DFT results

trigonal InCuSe2 (P3m1) / r2SCAN+rVV10 / Cu-3d N(E_F) per eV per Cu atom 0.16 / In-5s N(E_F) per eV per In atom 0.029 / In-5p N(E_F) per eV per In atom 0.011 / Se-4p N(E_F) per eV per Se atom 0.10
rhombohedral Pt3Y2Ca2 (R-3m) / r²SCAN / DOS at E_F with SOC 0.64 per eV per atom / E_coh with spin-orbit coupling 5.01 eV atom⁻¹
monoclinic Ca2Cs7H11 (C2/m) / r2SCAN+U ΔSCF, scaled to measurement / estimated position of the lowest-energy 4f–5d absorption of trivalent cerium 2.15 eV
Ba2TiVO6 (I4/mmm) / r2SCAN+U / average spin moment m_s per V site including the moments it induces 1 μB
Y2HfPt9 (P4/mmm) / r²SCAN / cell volume per atom 16.8 Å³/atom
rhombohedral CaNiSe2O8 (R-3) / r2SCAN+U (remark: has imaginary modes; without LO-TO splitting) / highest optical phonon frequency at Γ 898 cm-1
Mg2(PO4)Cl (Pna21) / r²SCAN / G-modulus 38.6 GPa / E-modulus 100 GPa / Poisson's ratio 0.30 / ρ 2.85 g/cm³ / K 81.5 GPa / universal anisotropy index A^U 0.32
NpOSe (P4/nmm), +1.6% uniaxial strain along [100] / PBEsol+SOC / total magnetic moment per atom 0.89 μ_B/atom
orthorhombic TiCdYbSbO7 (Imma) / r²SCAN / V_zz at the Sb nucleus 7.31 ×10²¹ V/m² / η_Q(Sb) 0.75 / magnitude of C_Q(Sb) 96.0 MHz / highest zero-field quadrupole resonance frequency of the Sb nuclei 26.4 MHz
monoclinic NaFeS2O8 (C2/m) / r2SCAN+U / frequency of the highest phonon mode 1306 cm-1 / average phonon frequency 488 cm-1 / Debye temperature from the mean phonon frequency 936 K / widest gap in the phonon density of states 302 cm-1 / ZPVE 90.7 meV/atom / specific heat at constant volume at 298 K 0.726 kJ/(kg K)
Heusler MnCo2Si (Fm-3m), +4.5% biaxial strain in the (110) plane, other dimensions held / r²SCAN / density of states within about 0.2 eV of the Fermi energy 0.335 states/eV per atom / average electron speed at the Fermi level 5.049 10⁵ m/s / spin polarisation of the electronic states near the Fermi level 80.94 % / highest spin moment of any atom 3.291 μB / strain energy 67.38 meV/atom / mean in-plane normal stress in the tension-positive convention 19.41 GPa; vs expt.: unstrained MnCo2Si (L21, Fm-3m): ordered moment 3.6 μB (for Mn)
cubic Pd4Cu3BaO12 (Im-3) / r2SCAN+U / ⟨q_Bader⟩(Ba) 1.57 e / ⟨q_Bader⟩(Cu) 1.26 e / ⟨q_Bader⟩(Pd) 1.48 e / ⟨q_Bader⟩(O) -0.94 e
monoclinic U2CdRb2Se6 (C2/m) / r2SCAN+rVV10 / V_zz at the Rb nucleus -4.91 ×10²¹ V/m² / η_Q(Rb) 0.19 / magnitude of C_Q(Rb) 15.9 MHz / highest zero-field quadrupole resonance frequency of the Rb nuclei 7.98 MHz / V_zz at the Cd nucleus -1.84 ×10²¹ V/m² / η_Q(Cd) 0.78
rhombohedral MnMg3Br8 (R-3m) / r2SCAN+U+rVV10 shifted to the HSE06 gap / n(0) 1.85 / ε_∞ 3.43 / n at 589 nm 1.89 / long-wavelength birefringence 0.030 / optical birefringence at 589 nm 0.033 / V_d 37
KNbO3 (Pm-3m) / r²SCAN / bulk modulus K 195 GPa; vs expt.: KNbO3 (orthorhombic, Amm2): bulk modulus 143 GPa (300 K, isothermal, Murnaghan fit to 12 GPa, high-pressure X-ray diffraction)
cubic Al2Ca3Na2F14 (I213) / r²SCAN (remark: signs depend on the cell's orientation) / linear electrooptic coefficient r41 (electronic only) -0.04 pm/V
orthorhombic HgGdKSe3 (Cmcm) / r2SCAN+rVV10 / Néel temperature T_N 2.2 K / molecular-field ordering temperature 5.9 K / Curie-Weiss temperature θ_CW -6.9 K / magnon bandwidth 0.44 meV / max. magnon speed 0.23 km/s
TlBaNbSe4 (P21/m) / r2SCAN+rVV10 / mean Bader basin volume V_Bader of Tl 32.1 Å^3 / mean Bader basin volume V_Bader of Ba 27.9 Å^3 / mean Bader basin volume V_Bader of Nb 15.4 Å^3 / mean Bader basin volume V_Bader of Se 37.5 Å^3
trigonal Te4As3PI4 (P3m1), +1.6% axial strain in the [1-100] direction / rVV10 / softest optical mode frequency at q = 0 (negative if unstable) 57.93 cm-1
CdUO4 (Cmmm) / r²SCAN / ΔE_hull 0.0 meV/atom / crystal binding energy relative to isolated atoms 5.64 eV atom⁻¹ / ρ 8.05 g/cm³ / formation enthalpy with spin-orbit coupling -2.694 eV atom⁻¹
amorphous Sn–Zn–O (20.3 at.% Sn, 19.5 at.% Zn and 60.2 at.% O) / r2SCAN with HSE06's shift (remark: a learned potential made the glass) / refractive index n at λ = 633 nm 2.060
tetragonal GaFeCo2 (P4/mmm) / PBEsol / ρ(300 K) 11.0 μΩ cm; vs expt.: GaFeCo2 (Fm-3m): resistivity 20 μΩ cm (polycrystal, 295 K, DC four-terminal)
cubic RuFeV6 (Pm-3) / r²SCAN / elastic stiffness C11 375 GPa / elastic stiffness C12 123 GPa / elastic stiffness C44 66.0 GPa
cryolite-type Na3CuF6 (P21/c) / r²SCAN / μ_0M 0.20 T
orthorhombic BaSbO4B (Pnma), F incorporated on the O sublattice (F_O), 4c site (0.41, 0.25, 0.58) / r2SCAN with HSE06 band edges / zero-phonon line (ZPL) for hole capture at q = -1 2.95 eV / reorganization energy for hole capture by the q = -1 defect 1.43 eV / mean energy of the phonons coupled to hole capture by a centre of charge -1 43 meV / S (Huang–Rhys, lower bound) for h⁺ capture at q = -1 33.4 / classical activation energy for non-radiative capture of a hole by the defect with charge -1 0.41 eV / luminescence band maximum for radiative capture of a hole by the defect with charge -1 1.52 eV
orthorhombic Zn8Pt2Mn (Immm) / r²SCAN / computed E_g 0.00 eV
trigonal Re2Ta2S7Te (P3m1) / rev-vdW-DF2 / computed E_g 0.00 eV
hexagonal Pt2YbB (P6222) / r²SCAN / unscreened plasma frequency 1.39 eV / root-mean-square Fermi velocity 0.81 ×10⁵ m/s / ρλ 29.5 ×10⁻¹⁶ Ω m² / smallest principal plasma frequency 1.34 eV / Drude plasma energy (maximum over directions) 1.50 eV / figure of merit ρλ along the optimal transport axis 28.6 ×10⁻¹⁶ Ω m²
monoclinic Cr3Ti2Si4 (P21/c) / r²SCAN / minimum Cr–Si interatomic distance 2.35 angstrom / minimum Ti–Si interatomic distance 2.57 angstrom
triclinic (NH4)2Mn(H2P2O7)2·2H2O (P-1) / r2SCAN + SOC / spin part of the magnetisation 0.16 T
Pm-3m Ni3Ge(110) on Fm-3m PbTe(100) / r2SCAN+rVV10 / closest atomic contact across the interface 2.45 angstrom
tetragonal ordered Cs0.75Rb0.25F (I4/mmm) / r²SCAN / formation enthalpy -2.85 eV atom⁻¹